DFT results

Q: What does PBEsol+D3 give for CsAu (Pm$\bar{3}$m) (-3.6% strain along [001], no Poisson relaxation) (remark: doubtful)?
A: The mean electron mass is 0.21 m_e.

Q: What does PBE0 give for ordered Cd$_{0.5}$Hg$_{0.5}$S (P$\bar{4}$m2)?
A: The theoretical band gap is 1.67 eV.

Task: estimate the PBEsol result for L12 ScAl$_3$.
Answer: density of states within about 0.4 eV of the Fermi level 0.329 states/eV per atom, shear modulus (Hill average) 75.42 GPa, Young's modulus (Hill average) 177.7 GPa, elastic constant C11 189.6 GPa, elastic constant C12 43.09 GPa and elastic constant C44 76.88 GPa
Experimentally, it has a shear modulus of 68.4 GPa (polycrystal, ultrasonic pulse echo) and a Young's modulus of 166 GPa (L1_2, 298 K).

Q: What does r2SCAN give for BaCuZn$_2$ (R$\bar{3}$m)?
A: The theoretical band gap is 0.00 eV.

Q: What does r2SCAN give for NaB$_3$O$_5$ (P2$_1$)?
A: The volume is 9.6 Å³/atom.
In experiments on NaB3O5 (P21/c), the volume is 11.12 Å³/atom (diffraction).

Q: What does r2SCAN give for fluorite-type LaH$_2$ (Fm$\bar{3}$m)?
A: The electron-phonon coupling constant λ is 0.260 and the electrons' mean free path at 300 K is 8.106 nm.

Task: estimate the SCAN result for hcp Y (pressurized to 2 GPa).
Answer: theoretical band gap 0.00 eV
As measured, Y (α, P63/mmc) at ambient pressure has a band gap of 0 eV (a metal, no gap).

Task: estimate the PBE force theorem, mean field result for LaMnNi4 (F-43m) (transition: Curie).
Answer: mean-field Curie temperature by the force theorem 299 K

Task: estimate the PBEsol result for Al$_3$PSb$_2$ (I$\bar{4}$m2) (shear strain of +3.38% between the [001] and [100] directions).
Answer: lowest optical phonon at the zone centre (negative if imaginary) 57.94 cm⁻¹, mean lattice thermal conductivity at 300 K 20.83 W/(m K), lattice thermal conductivity across the c axis at 300 K 23.72 W/(m K) and mean lattice thermal conductivity at 300 K with a single isotope of each element 21.12 W/(m K)

Task: estimate the PET-OMat-S (machine-learned potential) result for CoNiGe$_2$ (P4/mmm).
Answer: energy of formation -0.03 eV/atom

Task: estimate the PBE result for CuSe2 (Pa-3).
Answer: volume 19.6 Å³/atom
Measurements on CuSe2 (Pnnm) find a volume of 19.43 Å³/atom (diffraction).

Q: What does PBE give for La$_5$Pt$_2$Ge (I4/mcm) (NSP calculation)?
A: The density is 8.46 g/cm³, the cohesive energy is 5.33 eV/atom and the states at Fermi level is 0.82 per eV per atom.

Q: What does r²SCAN+rVV10 give for L10 PtZn?
A: The volume is 14.0 Å³/atom.
When PtZn (P4/mmm) is measured, the volume is 14.40 Å³/atom (diffraction).

Task: estimate the PBE+D3(BJ) result for Ga$_2$AlPAs$_2$ (Pm) (remark: doubtful).
Answer: mean electron mass 0.17 m_e

Q: What does PBEsol give for α-KHF$_2$ (pressurized to 16 GPa)?
A: The elastic constant C11 is 134.3 GPa, the elastic constant C12 is 102.8 GPa, the elastic constant C13 is 87.22 GPa, the elastic constant C33 is 114.2 GPa and the elastic constant C44 is -59.29 GPa.

Task: estimate the revPBE result for CaBe$_2$P$_2$ (P$\bar{3}$m1).
Answer: hole mass (harmonic mean over directions) 0.272 m_e

Q: What does PBEsol give for L12 AuCu$_3$ (Pm$\bar{3}$m) (remark: without LO-TO splitting)?
A: The top optical phonon is 225 cm-1.

Task: estimate the PBEsol result for ZrNbC (R3m).
Answer: lowest optical phonon at the zone centre (negative if imaginary) 179.8 cm⁻¹

Task: estimate the PBE0@PBE result for GeSi$_2$O$_6$ (C2) (-1% uniaxial strain parallel to [100]).
Answer: theoretical smallest direct gap 7.283 eV

Task: estimate the r²SCAN+rVV10 result for RbOCN (Cm).
Answer: density 2.97 g/cm³ and cohesive energy 5.14 eV/atom

Q: What does r2SCAN give for ErCoO$_3$ perovskite?
A: The volume is 10.0 Å³/atom.
Experimentally, it has a volume of 10.20 Å³/atom (diffraction).

Task: estimate the HSE06 result for YScNi$_2$Bi$_2$ (P$\bar{4}$m2) (remark: doubtful: it includes the strain energy of another functional's geometry).
Answer: energy of mixing from YNiBi and ScNiBi in the F-43m structure 14.40 meV/atom

Q: What does PBE give for CaCoSi (P4/nmm)?
A: The net moment is 0.00 μB/atom.

Task: estimate the an independent-particle absorption spectrum (r²SCAN, shifted to HSE06's gap) result for chalcopyrite-type CuPN$_2$.
Answer: electronic permittivity by independent particles 5.37, long-wave birefringence by independent particles 0.019, long-wave refractive index by independent particles 2.32, Abbe number 27.7, spread of the onset of absorption between polarisations 0.44 eV and theoretical height of the onset of absorption above the band gap 0.55 eV